| crystal | space group | case | measured | theory | remark | result |
|---|---|---|---|---|---|---|
| AlMn2Fe2 | R-3m, rhombohedral | - | - | PBEsol+SOC | - | density of states within about 0.2 eV of the Fermi energy 1.057 states/eV per atom; maximum local spin moment 2.889 Bohr magnetons; magnitude of the largest atomic orbital magnetic moment 0.044 Bohr magnetons |
| La[B(OH)4](SO4)·H2O | P-1, triclinic | - | - | r2SCAN+rVV10 | - | E above hull 0.0 meV per atom; energy of cohesion 4.82 eV per atom; theoretical density 3.12 g/cm³ |
| AlAg3Y4 | Pmm2, orthorhombic | - | - | r2SCAN meta-GGA | - | volume per atom 24.7 Å³/atom |
| ScO | P63/mmc, hexagonal | - | - | r2SCAN meta-GGA | - | Vzz at the Sc nucleus 1.17 ×10²¹ V/m²; ηQ(Sc) 0.00; absolute value of the nuclear quadrupole coupling constant of scandium 6.24 MHz; highest zero-field quadrupole resonance frequency of the Sc nuclei 1.34 MHz; Vzz at the O nucleus -2.84 ×10²¹ V/m²; ηQ(O) 0.00 |
| CaSnSeS | Pmm2 | - | - | HSE06 + SOC | - | σcc/τ at zero doping and T = 300 K 0.079 ×10¹⁸ per Ω m s; σcc/τ at zero doping and T = 600 K 0.66 ×10¹⁸ per Ω m s; σcc/τ at zero doping and T = 900 K 1.7 ×10¹⁸ per Ω m s |
| VBa2F6 | P21/c, monoclinic | - | - | HSE06 hybrid DFT | - | largest sphere-integrated V moment magnitude 2.23 Bohr magnetons |
| SnGeOF2 | C2/m | - | - | r2SCAN+rVV10 | - | E_form -1.95 eV per atom |
| MoTiCN | R3m, rhombohedral | fixed TiZrCN cell | - | DFT (PBEsol) | - | density of states within about 0.2 eV of the Fermi energy 0.439 states/eV per atom; average vF 4.504 10⁵ m/s |
| monoclinic Cu2SiS3 | Cc, monoclinic | electron transport | - | r2SCAN + SOC | The undoped crystal's own electrons and holes change the coefficient by 10 μV/K or more up to 10¹⁸ per cm³ at 900 K, and the second set's often at heavier doping and lower temperature too. Those values hang on the gap, and on giving electrons and holes the same relaxation time. r2SCAN usually makes a gap too narrow. HSE06 gives these bands a gap of 1.75 eV | S at carrier concentration 1e+18 cm⁻³ and T = 900 K -532 μV/K; S at carrier concentration 1e+19 cm⁻³ and T = 900 K -505 μV/K; S at carrier concentration 1e+20 cm⁻³ and T = 900 K -312 μV/K; S at carrier concentration 1e+21 cm⁻³ and T = 900 K -126 μV/K |
| Ti3Nb2Ge3 | P63/mcm | Hf substituting for Ti, 1 in 12 | - | r2SCAN meta-GGA | - | lattice constant a 7.642 angstrom; c 5.311 angstrom; average distance from the impurity site to the 5 nearest atoms 2.789 angstrom; change in average atomic volume 0.663 % |
| ZrK2O3 | Pnma, orthorhombic | positive charge carriers (holes) | - | HSE06 + SOC | - | S at carrier concentration 1e+18 cm⁻³ and T = 300 K 671 μV/K; S at carrier concentration 1e+19 cm⁻³ and T = 300 K 473 μV/K; S at carrier concentration 1e+20 cm⁻³ and T = 300 K 276 μV/K; S at carrier concentration 1e+21 cm⁻³ and T = 300 K 95 μV/K |
| alpha-YSF | P4/nmm, tetragonal | - | - | DFT (PBEsol) | - | calculated Eg^dir 1.099 eV |
| ordered CaTe0.8Se0.2 | Immm, orthorhombic | - | - | r2SCAN + SOC | - | undoped Seebeck coefficient at 900 K -248 μV/K |
| ZrK2Ge2O7 | C2/c, monoclinic | 600 K | - | r2SCAN meta-GGA | - | lattice component of thermal conductivity (κl) 1.4 W/(m·K); isotopically pure lattice thermal conductivity 1.4 W/(m·K); κL at 100 nm grain size 1.4 W/(m·K); thermal diffusivity α (lattice only) 0.54 mm²/s; volumetric specific heat at constant volume 2.64 MJ/(m³ K); heat-capacity-weighted mean anharmonic linewidth relative to frequency (%) 7.0 |
| Ca2PdAu3Zn4 | P-4m2 | - | - | r2SCAN meta-GGA | - | Fermi-level DOS projected onto Ca 3d orbitals (per eV per Ca atom) 0.46; Fermi-level DOS projected onto Pd 4d orbitals (per eV per Pd atom) 0.22; Fermi-level DOS projected onto Au 5d orbitals (per eV per Au atom) 0.064; Fermi-level DOS projected onto Zn 3d orbitals (per eV per Zn atom) 0.006 |
| WZnO4 | P2/c, monoclinic | temperature: 300 | thermal conductivity = 4.54 W/(m K) (along c, 300 K, steady-state longitudinal heat flow) | HSE06 hybrid DFT | - | component of the lattice thermal conductivity tensor along c at 300 K (DFT-HSE06, BTE) 5.44 W/(m·K) |
| ZnAlSn | P4/nmm | - | - | r2SCAN meta-GGA | - | shear modulus of elasticity 16.4 GPa; Young's modulus 45.4 GPa; ν 0.39; theoretical density 6.01 g/cm³; bulk modulus 66.2 GPa; Ranganathan–Ostoja-Starzewski anisotropy index 0.26 |
| NiBaO3 | P63mc, hexagonal | (0001)-plane biaxial strain: -1% | - | HSE06+BSE | - | lowest bright exciton energy 2.759 eV |
| δ-TiN | - | 300 K | thermal conductivity = 28.9 W/(m K) (293 K) | r2SCAN meta-GGA | metallic, and in good metals electrons carry most of the heat; the lattice part leaves out scattering by electrons, so may be too high | electronic thermal conductivity κe at 300 K estimated using the Wiedemann-Franz law 44 W/(m·K); lattice component of thermal conductivity (κl) 90 W/(m·K); isotopically pure lattice thermal conductivity 130 W/(m·K); κL at 100 nm grain size 31 W/(m·K); thermal diffusivity α (lattice only) 28 mm²/s; volumetric specific heat at constant volume 3.22 MJ/(m³ K); heat-capacity-weighted mean anharmonic linewidth relative to frequency (%) 1.3 |
| V7Mn8Si | Pm-3m | double counting: fixed, bands: pbesol, kelvin: 600 | - | PBEsol+DMFT at 600 K with a fixed double counting | - | proportion of states on the magnetic ions at the poorer edge of the DMFT band gap, defined as 0 if the gap is absent or set by a broad band 0.00 %; DMFT lasting moment m averaged over the Mn sites 0.30 Bohr magnetons |
| FeICl5 | C2/c, monoclinic | - | - | HSE06 hybrid DFT | - | calculated bandgap energy 0.88 eV |
| Nb7Ti | P4/mmm, tetragonal | - | - | SevenNet-l3i5 (machine-learned potential) | - | E_form 0.01 eV per atom |
| Sc2Ag2C | R-3m | - | - | r2SCAN meta-GGA | - | bulk modulus 92 GPa |
| InF2 | C2/c | electrons | - | r2SCAN + SOC | - | S at carrier concentration 1e+18 cm⁻³ and T = 600 K -503 μV/K; S at carrier concentration 1e+19 cm⁻³ and T = 600 K -307 μV/K; S at carrier concentration 1e+20 cm⁻³ and T = 600 K -131 μV/K |